Calculated properties

Crystal	Space group	Case	Theory	Remark	Result	measured
HfRuP	P-62m	-	r2SCAN	-	elastic constant (C11) 377 GPa; elastic constant (C12) 157 GPa; elastic constant (C13) 178 GPa; elastic constant (C33) 340 GPa; elastic constant (C44) 100 GPa	-
LaIn6Bi	Cmmm	-	r2SCAN	-	colour CIELAB (L*) 89; colour CIELAB (a*) 1; colour CIELAB (b*) 2; colour CIELAB (C*) 2	-
Ir₃Sc	Pm3̄m, No. 221	lattice fixed to that of VIr₃	HSE06	-	computed band gap 0.00 eV	-
ErSb/AlGaSb₂ (001) Schottky contact	-	-	r2SCAN	-	interface energy 0.52 J/m²	-
Al₅InSr₃Ba₂	P6̄m2, No. 187	-	r2SCAN	-	permittivity at 633 nm (ε1) 1.6; permittivity at 633 nm (ε2) 17	-
monazite-type yttrium(III) phosphate	-	calculated at 600 K	r2SCAN	-	lattice thermal conductivity (a) 2.3 W/(m K); lattice thermal conductivity (b) 2.2 W/(m K); lattice thermal conductivity (c) 2.2 W/(m K)	-
ErSF	P4/nmm, No. 129	-	SevenNet-0 (machine-learned potential)	not the ground state	volume 16.0 Å³/atom	volume = 15.94 Å³/atom (diffraction)
Al₃Co₄Ti	I4/mmm, No. 139	under 3 GPa	PBEsol+DMFT	-	largest lasting moment of a d shell in the paramagnet 0.241 μB; largest instantaneous moment of a d shell 1.580 μB; mass enhancement of the quasiparticles 1.486	-
ZnNiCaSr	R3m, No. 160	-	r2SCAN+rVV10	-	unscreened plasma energy of free electrons 4.04 eV; least unscreened plasma energy over polarisations 3.87 eV; plasmonic quality −ε1/ε2 at 633 nm 0.73; sunlight absorbed by an opaque piece 35 %	-
NbTaAgS₄	P3m1, No. 156	-	r2SCAN+rVV10	-	bulk modulus 67 GPa	-
W₄LaO₁₂	Im3̄m, No. 229	-	r2SCAN+U	-	computed band gap with spin-orbit coupling 0.00 eV	-
C₆H₈MnO₄	C2/c, No. 15	-	r2SCAN with spin–orbit coupling	-	magnetic anisotropy constant 0.068 MJ/m³; magnetic anisotropy energy 0.076 meV per magnetic atom	-
BiYCu₂O₆	R3, No. 146	-	r2SCAN+rVV10	doubtful	mean electron mass 1.07 m_e	-
CrIn₂₈Mg₃N₃₂	P1, No. 1	-	r2SCAN	-	shear modulus 55 GPa; Young's modulus 145 GPa	-
FeAlIrO6	P-31c	-	r2SCAN+U	-	field gradient Vzz (O) 7.30 ×10²¹ V/m²; field gradient's asymmetry (O) 0.50; quadrupole coupling size (O) 4.52 MHz; highest NQR line (O) 1.30 MHz	-
Fe₃AsO₆	Cm, No. 8	-	r2SCAN+U	-	bulk modulus 52 GPa	-
chalcopyrite NaPN₂	-	-	PBEsol	-	lowest optical phonon at the zone centre (negative if imaginary) 148.8 cm⁻¹; mean electronic relative permittivity 4.068; long-wavelength refractive index (mean over directions) 2.017; birefringence (extraordinary less ordinary index) -0.015	-
Cr₂MnGeS₆	R3, No. 146	neutral Cuᵢ, simulation box of 30 atoms	r2SCAN	-	computed gap between filled and empty levels 0.000 eV	-
Cr2O3	R-3c	Cr 2p core level, reference: chromium, in space group 229	r2SCAN	-	binding energy from the valence band top 574.66 eV; binding energy shift 0.40 eV; initial state part of the shift -1.32 eV; screening part of the shift 1.72 eV	-
IrCoZrMg	F4̄3m, No. 216	-	r2SCAN	-	elastic constant (C11) 211 GPa; elastic constant (C12) 114 GPa; elastic constant (C44) 80.5 GPa	-
GaHg₂AgS₄	I4̄2m, No. 121	(001) biaxial strain, ε = -1%	HISS+SOC	-	lowest optical phonon at the zone centre (negative if imaginary) 34.13 cm⁻¹	-
Zn8Ge6IrNbO24	P-1	no spin	r2SCANh	-	volume 9.5 Å³/atom	-
Rh₅Ta₄Sb₅	I4̄, No. 82	-	r2SCAN shifted to the HSE06 gap	-	refractive index at long wavelengths 3.94; electronic permittivity 15.5; refractive index at 589 nm 5.04; birefringence at long wavelengths 0.002; birefringence at 589 nm 0.064; onset of direct absorption at 1 per μm 2.14 eV	-
Ba₂Sb	I4/mmm, No. 139	-	r2SCAN+rVV10	-	states at Fermi level with spin-orbit coupling 0.44 per eV per atom	-